[PBEsol] KLaS2 (space group R-3m): lattice constant a = 4.243 Å, lattice constant c = 21.68 Å, density = 3.568 g/cm³, mean distance to the nearest neighbour = 2.966 Å, mean distance from La to its 6 nearest neighbours = 2.879 Å; vs experimental value: a = 4.265 Å (X-ray diffraction)
[HSE06] CsNaS2Zn (space group C2/c), +1.5% uniaxial strain along [100]: lattice constant a = 7.970 Å, lattice constant b = 12.12 Å, lattice constant c = 6.477 Å, density = 3.536 g/cm³, mean distance to the nearest neighbour = 2.682 Å, shortest distance from S to its first shell of neighbours = 2.375 Å
[r²SCAN] FeIr6Pt (space group P4/mmm), iridium-site cobalt (Co_{Ir}) (next to 2 Fe, 8 Ir and 2 Pt), 1 in 24: lattice constant a = 3.834 Å, lattice constant c = 7.655 Å, mean distance from the doped site to its 12 nearest neighbours = 2.693 Å, change in volume per atom = -0.522 %
[PBE+D3] L10 FePt (space group P4/mmm): lattice constant a = 2.727 Å, lattice constant c = 3.638 Å; vs experimental value: a = 2.722, c = 3.7 Å
[r²SCAN] Hf2S5Te3Zr2, sulfur-site phosphorus (P_{S}) (site 3 of 5) in a sheet, 1 in 15: lattice constant a = 3.728 Å, lattice constant b = 13.17 Å, height between the outermost atoms = 3.959 Å, mean distance from the doped site to its 3 nearest neighbours = 2.525 Å, change in area per atom = 0.062 %
[r²SCAN] AlCaO5Ta (space group C2/c), aluminum-site mercury (Hg_{Al}), 1 in 4: lattice constant a = 6.759 Å, lattice constant b = 9.112 Å, lattice constant c = 7.518 Å, mean distance from the doped site to its 4 nearest neighbours = 2.140 Å, change in volume per atom = 3.708 %
[r²SCAN] Co4NiPt5 (space group P4/mmm), cobalt-site manganese (Mn_{Co}) (site 2 of 2), 25% Mn: lattice constant a = 2.721 Å, lattice constant c = 18.37 Å, mean distance from the doped site to its 12 nearest neighbours = 2.732 Å, change in volume per atom = 2.309 %
[r²SCAN] A15 W, lead at a substitutional site (Pb_{W}) (12-fold site), 1 in 32: lattice constant a = 5.071 Å, mean distance from the doped site to its 12 nearest neighbours = 2.902 Å, change in volume per atom = 1.007 %
[r2SCAN+D3(BJ)] Ca2FeO3Br (space group P4/nmm) (remark: not the ground state): lattice constant a = 3.825 Å, lattice constant c = 14.68 Å, density = 4.080 g/cm³, mean distance to the nearest neighbour = 2.187 Å, mean spacing of the layers = 14.68 Å; vs experimental value: a = 3.844, c = 14.178 Å
[r²SCAN] Al6MoRu2 (space group Fmmm): lattice constant a = 4.484 Å, lattice constant b = 8.456 Å, lattice constant c = 13.49 Å, density = 5.973 g/cm³, mean distance to the nearest neighbour = 2.579 Å, shortest distance from Mo to its first shell of neighbours = 2.618 Å
[r²SCAN] TiFe2Cd (space group P4/mmm) (remark: doubtful): lattice constant a = 3.164 Å, lattice constant c = 6.046 Å, density = 7.460 g/cm³, mean distance to the nearest neighbour = 2.650 Å
[PBEsol] Sn3U (space group P4/mmm), +3% biaxial strain in the (110) plane: lattice constant a = 4.592 Å, lattice constant c = 4.678 Å, density = 10.01 g/cm³, mean distance to the nearest neighbour = 3.171 Å, shortest distance from Sn to its first shell of neighbours = 3.171 Å, longest distance from Sn to its first shell of neighbours = 3.321 Å; vs experimental value: unstrained Sn3U (Pm-3m): density = 10 g/cm³ (X-ray diffraction)
[r²SCAN] Ca2MnAlO5 (space group Ima2): lattice constant a = 14.58 Å, lattice constant b = 5.561 Å, lattice constant c = 5.287 Å; vs experimental value: a = 15.005, b = 5.471, c = 5.243 Å (powder XRD, on the paper's own axes)
[r²SCAN] FeSi2 (space group P4/mmm), -0.8% biaxial strain in the (001) plane: lattice constant a = 2.658 Å, lattice constant c = 5.125 Å, density = 5.136 g/cm³, mean distance to the nearest neighbour = 2.338 Å, shortest distance from Fe to its first shell of neighbours = 2.340 Å, longest distance from Fe to its first shell of neighbours = 2.340 Å; vs experimental value: unstrained FeSi2 (tetragonal, P4/mmm): density = 4.74 g/cm³ (298 K); unstrained FeSi2 (α, P4/mmm): a = 2.69, c = 5.09 Å
[r²SCAN] Ba2HfS2Se2 (space group I4/mmm): lattice constant a = 4.952 Å, lattice constant c = 16.43 Å, density = 5.563 g/cm³, mean distance to the nearest neighbour = 2.756 Å
[r²SCAN] AlPd8 (space group I4/mmm), at 6 GPa: lattice constant a = 8.195 Å, lattice constant c = 3.838 Å, density = 11.32 g/cm³, mean distance to the nearest neighbour = 2.692 Å, shortest distance from Pd to its first shell of neighbours = 2.679 Å, longest distance from Pd to its first shell of neighbours = 2.789 Å
[r²SCAN] HgMgP4Si2 (space group I-4), magnesium-site indium (In_{Mg}), 1 in 8: lattice constant a = 5.695 Å, lattice constant c = 10.39 Å, mean distance from the doped site to its 4 nearest neighbours = 2.570 Å, change in volume per atom = 0.423 %
[RPBE] B3Cd4GdO10 (space group Cm): lattice constant a = 8.157 Å, lattice constant b = 16.250 Å, lattice constant c = 3.591 Å, cell angle β = 101.05 degrees
[r2SCAN+D3(BJ)] S3SeTe2Zr3 (space group Cm), +1.5% biaxial strain in the (001) plane: lattice constant a = 6.487 Å, lattice constant b = 11.22 Å, lattice constant c = 6.917 Å, density = 4.818 g/cm³, mean distance to the nearest neighbour = 2.668 Å, shortest distance from Zr to its first shell of neighbours = 2.566 Å
[r2SCAN+D3(BJ)] Hf3Se8Ti (space group R-3m), at 3 GPa: lattice constant a = 7.299 Å, lattice constant c = 18.08 Å, density = 7.255 g/cm³, mean distance to the nearest neighbour = 2.593 Å, shortest distance from Hf to its first shell of neighbours = 2.631 Å, longest distance from Hf to its first shell of neighbours = 2.634 Å
[PBEsol] Al2NiO4 (space group I41/amd), aluminum-site arsenic (As_{Al}), 1 in 8: lattice constant a = 5.765 Å, lattice constant c = 8.139 Å, mean distance from the doped site to its 6 nearest neighbours = 2.071 Å, change in volume per atom = 2.950 %
[r²SCAN] CrPt5 (space group P4/mmm): lattice constant a = 2.771 Å, lattice constant c = 11.73 Å, density = 18.94 g/cm³, mean distance to the nearest neighbour = 2.718 Å, mean distance from Cr to its 12 nearest neighbours = 2.700 Å
[r²SCAN] C4Nb3Ta (space group P21/m), at 3 GPa: lattice constant a = 6.311 Å, lattice constant b = 4.471 Å, lattice constant c = 7.049 Å, density = 9.476 g/cm³, mean distance to the nearest neighbour = 2.216 Å
[LDA] rock-salt STh: lattice constant a = 5.627 Å; vs experimental value: a = 5.68 Å (rock-salt)
[r²SCAN] AsCd2Sb3Sn2 (space group C2): lattice constant a = 14.21 Å, lattice constant b = 6.483 Å, lattice constant c = 6.445 Å, density = 5.637 g/cm³, mean distance to the nearest neighbour = 2.721 Å, β of the conventional cell = 116.4 °
[r²SCAN] GaRuSr2 (space group R3m): lattice constant a = 4.285 Å, lattice constant c = 24.87 Å, density = 4.359 g/cm³, mean distance to the nearest neighbour = 2.858 Å, mean distance from Sr to its 6 nearest neighbours = 3.243 Å
[revPBE] Ce7Ni3 (space group P63mc): lattice constant a = 9.657 Å, lattice constant c = 6.046 Å
[PBEsol] Fe2Co5Ni5 (space group C2/m): lattice constant a = 10.39 Å, lattice constant b = 3.508 Å, lattice constant c = 7.741 Å, density = 9.199 g/cm³, mean distance to the nearest neighbour = 2.430 Å, β of the conventional cell = 116.4 °
[PBEsol] Fe4Ti3V (space group P4/mmm): lattice constant a = 2.897 Å, lattice constant c = 11.57 Å, density = 7.147 g/cm³, mean distance to the nearest neighbour = 2.495 Å, shortest distance between two atoms = 2.466 Å
[r²SCAN] CaCu2O3 (space group Pmmn), copper-site rhodium (Rh_{Cu}), 25% Rh: lattice constant a = 3.881 Å, lattice constant b = 11.61 Å, lattice constant c = 3.190 Å, mean distance from the doped site to its 4 nearest neighbours = 2.003 Å, change in volume per atom = -1.497 %
[r²SCAN] CdPtRh2O6 (space group Cmmm), N substituting for O (2-fold site), 1 in 24: lattice constant a = 7.158 Å, lattice constant b = 10.30 Å, lattice constant c = 3.099 Å, mean distance from the doped site to its 2 nearest neighbours = 1.812 Å, change in volume per atom = 0.043 %
[r²SCAN] BCrMgY2 (space group P4/mmm): lattice constant a = 5.202 Å, lattice constant c = 4.129 Å, density = 3.937 g/cm³, mean distance to the nearest neighbour = 2.530 Å, mean distance from Cr to its 2 nearest neighbours = 2.065 Å